DFT results

ZnThN2 [R-3m]; r2SCAN shifted to the HSE06 gap; refractive index extrapolated to infinite wavelength: 2.40; ion-clamped dielectric constant: 5.76; n(589 nm): 2.54; double refraction at long wavelengths: 0.097; Δn at 589 nm: 0.142; Abbe number: 13
Cs2ZnPdF6 [Fm-3m]; r2SCAN shifted to the HSE06 gap; refractive index extrapolated to infinite wavelength: 1.68; ion-clamped dielectric constant: 2.82; n(589 nm): 1.71; Abbe number: 26; direct absorption edge (α = 1 μm⁻¹): 3.70 eV; theoretical onset–gap separation (E_onset − E_gap): 0.41 eV
C12H8O2 [P21/c]; r2SCAN+rVV10 shifted to the HSE06 gap; refractive index extrapolated to infinite wavelength: 2.49; ion-clamped dielectric constant: 6.18; double refraction at long wavelengths: 1.705; Δn at 589 nm: 5.784; direct absorption edge (α = 1 μm⁻¹): 1.85 eV
KMnMo2O8 [P-1]; r2SCAN+U shifted to the HSE06 gap; refractive index extrapolated to infinite wavelength: 1.90; ion-clamped dielectric constant: 3.63; n(589 nm): 1.96; double refraction at long wavelengths: 0.058; Δn at 589 nm: 0.068; Abbe number: 23
TlAlP2S7 [C2]; r2SCAN shifted to the HSE06 gap; refractive index extrapolated to infinite wavelength: 2.32; ion-clamped dielectric constant: 5.38; n(589 nm): 2.43; double refraction at long wavelengths: 0.126; Δn at 589 nm: 0.158; Abbe number: 16
Bi2Se3 [C2/m]; r2SCAN shifted to the HSE06 gap + spin-orbit coupling; refractive index extrapolated to infinite wavelength: 4.20; ion-clamped dielectric constant: 17.6; n(589 nm): 4.29; double refraction at long wavelengths: 0.605; Δn at 589 nm: 1.854; direct absorption edge (α = 1 μm⁻¹): 0.75 eV; vs experimental value: Bi2Se3 (R-3m): electronic permittivity = 29 (in the basal plane)
Na2LiMnH6 [Fm-3m]; r2SCAN shifted to the HSE06 gap; refractive index extrapolated to infinite wavelength: 1.80; ion-clamped dielectric constant: 3.25; n(589 nm): 1.84; Abbe number: 28; direct absorption edge (α = 1 μm⁻¹): 3.65 eV; theoretical onset–gap separation (E_onset − E_gap): 0.91 eV
Rb2HoYSe4 [P2/m]; r2SCAN+rVV10 shifted to the HSE06 gap; refractive index extrapolated to infinite wavelength: 2.26; ion-clamped dielectric constant: 5.11; n(589 nm): 2.40; double refraction at long wavelengths: 0.099; Δn at 589 nm: 0.137; direct absorption edge (α = 1 μm⁻¹): 3.52 eV
CsNa2PSe4 [I-42m]; r2SCAN+rVV10 shifted to the HSE06 gap; refractive index extrapolated to infinite wavelength: 2.06; ion-clamped dielectric constant: 4.24; n(589 nm): 2.15; double refraction at long wavelengths: 0.027; Δn at 589 nm: 0.028; direct absorption edge (α = 1 μm⁻¹): 3.40 eV
CeMo2O8 [P-3m1]; r2SCAN+rVV10 shifted to the HSE06 gap; refractive index extrapolated to infinite wavelength: 2.14; ion-clamped dielectric constant: 4.57; n(589 nm): 2.22; double refraction at long wavelengths: 0.045; Δn at 589 nm: 0.059; Abbe number: 17
CsSrIrH6 [P312]; r2SCAN shifted to the HSE06 gap; refractive index extrapolated to infinite wavelength: 1.78; ion-clamped dielectric constant: 3.16; n(589 nm): 1.82; double refraction at long wavelengths: 0.020; Δn at 589 nm: 0.018; Abbe number: 25
ternary skutterudite Rh2Ge3Se3 [R-3]; r2SCAN shifted to the HSE06 gap; refractive index extrapolated to infinite wavelength: 3.84; ion-clamped dielectric constant: 14.7; n(589 nm): 4.75; double refraction at long wavelengths: 0.024; Δn at 589 nm: 0.148; direct absorption edge (α = 1 μm⁻¹): 1.07 eV
RbAuBr3 [C2/m]; r2SCAN+rVV10 shifted to the HSE06 gap; refractive index extrapolated to infinite wavelength: 3.02; ion-clamped dielectric constant: 9.11; double refraction at long wavelengths: 1.574; Δn at 589 nm: 0.947; direct absorption edge (α = 1 μm⁻¹): 0.86 eV
C2H14F4O5SZr [P-1]; r2SCAN+rVV10 shifted to the HSE06 gap; refractive index extrapolated to infinite wavelength: 1.55; ion-clamped dielectric constant: 2.40; n(589 nm): 1.56; double refraction at long wavelengths: 0.073; Δn at 589 nm: 0.076; Abbe number: 63
Sr2SbI [R-3m]; r2SCAN+rVV10 shifted to the HSE06 gap; refractive index extrapolated to infinite wavelength: 2.44; ion-clamped dielectric constant: 5.94; n(589 nm): 2.97; double refraction at long wavelengths: 0.033; Δn at 589 nm: 0.263; direct absorption edge (α = 1 μm⁻¹): 2.02 eV
TlGaOS [Pca21]; r2SCAN+rVV10 shifted to the HSE06 gap; refractive index extrapolated to infinite wavelength: 2.53; ion-clamped dielectric constant: 6.39; n(589 nm): 2.78; double refraction at long wavelengths: 0.109; Δn at 589 nm: 0.151; direct absorption edge (α = 1 μm⁻¹): 2.87 eV
RbAg2VBr6 [P1]; r2SCAN+U+rVV10 shifted to the HSE06 gap; refractive index extrapolated to infinite wavelength: 2.06; ion-clamped dielectric constant: 4.23; n(589 nm): 2.03; double refraction at long wavelengths: 0.073; Δn at 589 nm: 0.207; direct absorption edge (α = 1 μm⁻¹): 1.83 eV
BaPbSn2Se4 [P2/m]; r2SCAN+rVV10 shifted to the HSE06 gap; refractive index extrapolated to infinite wavelength: 3.77; ion-clamped dielectric constant: 14.2; n(589 nm): 4.71; double refraction at long wavelengths: 0.040; Δn at 589 nm: 0.446; direct absorption edge (α = 1 μm⁻¹): 0.99 eV
C10H8N2 [P21/c]; r2SCAN+rVV10 shifted to the HSE06 gap; refractive index extrapolated to infinite wavelength: 1.80; ion-clamped dielectric constant: 3.25; n(589 nm): 1.87; double refraction at long wavelengths: 0.563; Δn at 589 nm: 0.654; Abbe number: 16
HfSnGe2O7 [C2]; r2SCAN shifted to the HSE06 gap; refractive index extrapolated to infinite wavelength: 1.99; ion-clamped dielectric constant: 3.97; n(589 nm): 2.05; double refraction at long wavelengths: 0.053; Δn at 589 nm: 0.054; Abbe number: 25
K2Ni(CO3)(PO4) [P21/m]; r2SCAN+U shifted to the HSE06 gap; refractive index extrapolated to infinite wavelength: 1.88; ion-clamped dielectric constant: 3.53; n(589 nm): 2.49; double refraction at long wavelengths: 0.485; Δn at 589 nm: 1.582; direct absorption edge (α = 1 μm⁻¹): 1.50 eV
TbSb3S6 [P21/m]; r2SCAN+rVV10 shifted to the HSE06 gap; refractive index extrapolated to infinite wavelength: 3.02; ion-clamped dielectric constant: 9.11; n(589 nm): 3.47; double refraction at long wavelengths: 0.270; Δn at 589 nm: 0.422; direct absorption edge (α = 1 μm⁻¹): 2.00 eV
BaCaSe2 [P63/mmc]; r2SCAN+rVV10 shifted to the HSE06 gap; refractive index extrapolated to infinite wavelength: 2.25; ion-clamped dielectric constant: 5.04; n(589 nm): 2.37; double refraction at long wavelengths: 0.059; Δn at 589 nm: 0.093; Abbe number: 13
AgC2S2O6F6 [P-1]; r2SCAN+rVV10 shifted to the HSE06 gap; refractive index extrapolated to infinite wavelength: 1.74; ion-clamped dielectric constant: 3.02; n(589 nm): 2.21; double refraction at long wavelengths: 0.369; Δn at 589 nm: 1.310; direct absorption edge (α = 1 μm⁻¹): 2.23 eV
marokite (CaMn2O4); r2SCAN+U shifted to the HSE06 gap; refractive index extrapolated to infinite wavelength: 2.17; ion-clamped dielectric constant: 4.69; n(589 nm): 2.25; double refraction at long wavelengths: 0.095; Δn at 589 nm: 0.093; Abbe number: 17; vs experimental value: refractive index = 2.1 (marokite, single crystal, at 589 nm, least principal value, approximate value)
RhSiTe [P21/c]; r2SCAN shifted to the HSE06 gap; refractive index extrapolated to infinite wavelength: 4.33; ion-clamped dielectric constant: 18.7; n(589 nm): 4.74; double refraction at long wavelengths: 0.545; Δn at 589 nm: 0.623; direct absorption edge (α = 1 μm⁻¹): 1.21 eV
BaTiO3 [C2/c]; r2SCAN shifted to the HSE06 gap; refractive index extrapolated to infinite wavelength: 1.85; ion-clamped dielectric constant: 3.41; n(589 nm): 1.88; double refraction at long wavelengths: 0.117; Δn at 589 nm: 0.126; Abbe number: 37; vs experimental value: BaTiO3 (P4mm): refractive index = 2.4 (average index); BaTiO3 (tetragonal perovskite, P4mm): electronic permittivity = 5.3 (single crystal, ellipsometry); BaTiO3 (tetragonal, P4mm): size of the birefringence = 0.055 (single crystal, 298 K, negative, n_c - n_a = -0.055)
Ba4SrF10 [I4/m]; r2SCAN shifted to the HSE06 gap; refractive index extrapolated to infinite wavelength: 1.50; ion-clamped dielectric constant: 2.24; n(589 nm): 1.51; double refraction at long wavelengths: 0.000; Δn at 589 nm: 0.000; Abbe number: 93
TlP2IO8 [C2/m]; r2SCAN shifted to the HSE06 gap; refractive index extrapolated to infinite wavelength: 1.99; ion-clamped dielectric constant: 3.96; n(589 nm): 2.08; double refraction at long wavelengths: 0.116; Δn at 589 nm: 0.150; Abbe number: 14
B4O5F2 [C2/m]; r2SCAN+rVV10 shifted to the HSE06 gap; refractive index extrapolated to infinite wavelength: 1.49; ion-clamped dielectric constant: 2.21; n(589 nm): 1.50; double refraction at long wavelengths: 0.149; Δn at 589 nm: 0.155; Abbe number: 81
GdCrBr6 [C2]; r2SCAN+U+rVV10 shifted to the HSE06 gap; refractive index extrapolated to infinite wavelength: 2.00; ion-clamped dielectric constant: 4.01; n(589 nm): 2.09; double refraction at long wavelengths: 0.046; Δn at 589 nm: 0.055; Abbe number: 15
Na3Np2TaN6 [C2/m]; r2SCAN shifted to the HSE06 gap; refractive index extrapolated to infinite wavelength: 3.63; ion-clamped dielectric constant: 13.1; n(589 nm): 2.62; double refraction at long wavelengths: 2.146; Δn at 589 nm: 0.528; direct absorption edge (α = 1 μm⁻¹): 0.71 eV